Simulation summary

According to DFT-r2SCAN, monoclinic GeInMg2 [No. 11] has a B_0 of 51 GPa.
According to r²SCAN+rVV10, monoclinic C3O3Rb [No. 12] has a B_0 of 31 GPa.
According to DFT-r2SCAN, BaPd3Ge [Imma] has a B_0 of 86 GPa.
At the DFT-r2SCAN level, orthorhombic IrY3 [No. 62] shows a B_0 of 63 GPa.
According to DFT-r2SCAN, tetragonal SnTiY [No. 129] has a B_0 of 81 GPa.
According to DFT (LDA), rhombohedral AsSSn2 [No. 166] has a B_0 of 69 GPa.
According to DFT-r2SCAN, cubic Cr4CuFeS4Se4 [No. 216] has a B_0 of 83 GPa.
At the DFT-r2SCAN level, Sc4CuZnGa2 [R-3m] shows a B_0 of 88 GPa.
According to DFT-r2SCAN, trigonal CuEr2Ga3 [No. 156] has a B_0 of 88 GPa.
According to DFT-PBEsol, tetragonal CaNiSi2Zn [No. 119] has a B_0 of 102 GPa.
According to r²SCAN+U, GaCrF4 [C2/c] has a B_0 of 39 GPa.
According to DFT-r2SCAN, tetragonal MnPt8 [No. 139] has a B_0 of 251 GPa.
At the DFT-r2SCAN level, tetragonal BaS3 [No. 113] shows a B_0 of 38 GPa.
According to DFT-PBEsol, Y8FeGa2 [C2/m] has a B_0 of 55 GPa.
At the r²SCAN+U level, BaCo2Sn2O7 [C2/m] shows a B_0 of 160 GPa.
At the DFT-r2SCAN level, rhombohedral NiPt [No. 166] shows a B_0 of 222 GPa.
At the DFT-r2SCAN level, tetragonal MoO6Y2 [No. 136] shows a B_0 of 172 GPa.
At the DFT-r2SCAN level, cubic Mo3Rh [No. 223] shows a B_0 of 280 GPa.
At the EAM (force field) level, TiTaWMo [Pm] shows a B_0 of 199 GPa.
According to DFT-r2SCAN, orthorhombic Mg5Ti [No. 51] has a B_0 of 46 GPa.
According to r²SCAN+rVV10, trigonal ordered Mg0.2Hg0.8Te [No. 156] has a B_0 of 42 GPa.
According to DFT-r2SCAN, tetragonal Ca2CoLa2 [No. 123] has a B_0 of 30 GPa.
At the DFT-r2SCAN level, monoclinic Cl3K2N3O5Ru [No. 11] shows a B_0 of 16 GPa.
According to DFT-r2SCAN, Cs2AgNbS4 [Fddd] has a B_0 of 16 GPa.
At the DFT-r2SCAN level, rhombohedral Ag2Pd3Sb2 [No. 166] shows a B_0 of 108 GPa.
At the DFT-r2SCAN level, rhombohedral AlCCr2 [No. 166] shows a B_0 of 146 GPa. Experimentally, AlCCr2 (MAX phase, P63/mmc) has a bulk modulus of 165 GPa.
According to DFT-r2SCAN, monoclinic Co3Ir4Rh2 [No. 12] has a B_0 of 281 GPa.
At the DFT-r2SCAN level, tetragonal Rh6TiW [No. 123] shows a B_0 of 283 GPa.
According to DFT-PBEsol, orthorhombic AgBaSbSn [No. 63] has a B_0 of 51 GPa.
At the HSEsol level, CSnTi2 MAX phase [No. 194] shows a B_0 of 158 GPa. Experiment gives it a bulk modulus of 152 GPa (211 MAX phase, hexagonal, powder, 300 K, high-pressure synchrotron XRD in DAC).
According to EAM (force field), Ta3W4Mo [Pmm2] has a B_0 of 238 GPa.
According to PET-OMat-S (machine-learned potential), trigonal Al3B2InP6 [No. 156] has a B_0 of 88 GPa.